Computed values

| Crystal | Symmetry | Theory | Result | measured |
|---|---|---|---|---|
| Rb(H2SeO3)(HSeO3) | P212121 | r2SCAN | ΔH_f -1.10 eV/atom | - |
| NbBS | No. 166 | r2SCAN+rVV10 | area-normalized exfoliation energy 25.2 meV/Å² | - |
| orthorhombic lanthanum scandium oxide | No. 62 | HSE06 | calculated direct band gap 5.86 eV; calculated band gap with SOC 5.84 eV | band gap 6.0 eV (onset of optical conductivity) |
| NiCr₃O₆ | No. 148 | r2SCAN+U | maximum local moment m_max 2.38 μB; volume magnetization μ_0M 1.21 T; absolute value of the spin polarization at E_F 100 %; lowest energy among non-FM spin configurations, referenced to FM 8 meV per magnetic atom | - |
| Ba3Yb2O5Cl2 | I4/mmm | r2SCAN | density of states effective mass for electrons 19 m0; effective conduction band density of states (300 K) 2e+21 cm^-3; energy offset of the next same-spin conduction band 0.00 eV; effective hole mass 4.7 m0; density-of-states mass m_d* for holes 5.0 m0; N_v at 300 K 2.8e+20 cm^-3 | - |
| bilayer VCl2 | - | r2SCAN+rVV10 | interfacial work of separation 0.204 J/m^2; shear stiffness 12.8 GPa/nm; interlayer gap d_gap (nucleus to nucleus) 3.026 Å | - |
| Hf4InSnC2 | P-6m2 | r2SCAN | Im ε_inter at ħω = 3 eV 13; Im ε_inter at ħω = 5 eV 9.5 | - |
| Hf₃Al₂ | No. 136 | r2SCAN | square root of the c-axis mean-square displacement (MSD) of Hf at 298 K 0.083 Å; root mean square atomic displacement (Hf, ⊥ c, 298 K) 0.073 Å; square root of the c-axis mean-square displacement (MSD) of Al at 298 K 0.081 Å; root mean square atomic displacement (Al, ⊥ c, 298 K) 0.075 Å | - |